DFT results

antifluorite lithium oxide, +1.6% uniaxial strain along [110]; PBEsol; calculated band gap 4.9 eV [measured: unstrained Li2O (Fm-3m): optical gap 6.6 eV (optical absorption)]
Bi5La6Sb (space group C2/m, monoclinic); HSE06; calculated band gap 0.0 eV
AcLiO5Pu (space group C2/c, monoclinic); HSE06; calculated band gap 2.7 eV
Ac3N8NpP2 (space group P-3m1, trigonal); HSE06; calculated band gap 1.8 eV